Simulation summary

DFT (r2SCAN) predicts that Na3As-type sodium phosphide has a r²SCAN bandgap excluding SOC of 0.98 eV.
DFT (r2SCAN) gives BaCu2O2 (I4_1/amd) a r²SCAN bandgap excluding SOC of 1.58 eV.
DFT (r2SCAN) gives BaSnO3 (barium stannate) (P2_1/c) a r²SCAN bandgap excluding SOC of 3.13 eV. Experiment gives BaSnO3 (cubic perovskite, Pm-3m) a band gap of 3.0 eV (indirect, approximate).
DFT (r2SCAN) gives Ba2Y2O5 (P4/mmm) a r²SCAN bandgap excluding SOC of 2.54 eV.
DFT (r2SCAN) predicts that Ba4Te3F2 (C2/m) has a r²SCAN bandgap excluding SOC of 2.06 eV.
DFT (r2SCAN) predicts that C8H18Cl2Cu2S2 (P2_1/c) has a r²SCAN bandgap excluding SOC of 3.46 eV.
DFT (r2SCAN) gives Y2H2Br3Cl (P3m1) a r²SCAN bandgap excluding SOC of 4.16 eV.
DFT (r2SCAN) gives NaVOF4 (P2_1/c) a r²SCAN bandgap excluding SOC of 3.76 eV.
DFT (r2SCAN) predicts that K3PaSi2O8 (P-3m1) has a r²SCAN bandgap excluding SOC of 2.76 eV.
DFT (r2SCAN) predicts that PdSnS (P2_13) has a r²SCAN bandgap excluding SOC of 0.21 eV.
DFT (r2SCAN) gives C8H5NO (P21/c) a r²SCAN bandgap excluding SOC of 2.92 eV. As measured, C8H5NO (P21/c) has an optical gap of 1.7 eV (film, UV-vis absorption edge).
DFT (r2SCAN) gives Y6PdBr10 (P-1) a r²SCAN bandgap excluding SOC of 0.45 eV.
DFT (r2SCAN) predicts that Pb3Ti2O7 (I4/mmm) has a r²SCAN bandgap excluding SOC of 1.82 eV.
DFT (r2SCAN) gives orthorhombic cesium perchlorate a r²SCAN bandgap excluding SOC of 6.58 eV.